Mo<sub>2</sub>RuTe<sub>4</sub> (#2); r²SCAN+rVV10; theoretical band gap 0.15 eV
SrY(BO3)2 (No. 148); DFT-HSE06; theoretical band gap 0.00 eV
FrAtBrCl (R3m); HSEsol; theoretical band gap 2.79 eV
WBO<sub>4</sub> (#141); r²SCAN+U; theoretical band gap 2.21 eV
Hf2PtS3Se3 (Cm), sheet, 2 layers; HISS; theoretical band gap 1.87 eV
AgZn<sub>5</sub> (#123); SCAN; theoretical band gap 0.00 eV
Cs<sub>3</sub>TeF (#221); DFT-HSE06; theoretical band gap 3.16 eV
Na2BiSbO4 (C2); DFT-HSE06; theoretical band gap 2.03 eV
Y<sub>4</sub>NS<sub>3</sub> (#65); DFT-HSE06; theoretical band gap 0.00 eV
scandium monoarsenide (ScAs) (#194); DFT-HSE06; theoretical band gap 0.00 eV; vs expt.: ScAs (Fm-3m): band gap = 0 eV (metallic, no gap)
Ga<sub>4</sub>AlN<sub>5</sub> (#87); DFT-HSE06; theoretical band gap 2.47 eV; vs expt.: Al0.2Ga0.8N (alloy, wurtzite, P63mc): band gap = 3.88 eV (film, 295 K, optical transmission)
CsPtGa (Cmme); DFT-HSE06; theoretical band gap 0.00 eV
RhNiRbF<sub>6</sub> (#149); r²SCAN+U; theoretical band gap 2.76 eV
GaAlIn4P2As4 (Cm, no. 8), +1.5% equibiaxial strain in (001); DFT-HSE06; theoretical band gap 0.73 eV
TiCoBi<sub>2</sub>O<sub>6</sub> (#146); DFT-HSE06; theoretical band gap 3.47 eV
La2PtAl6Ge4 (R-3m); DFT-r2SCAN; theoretical band gap 0.00 eV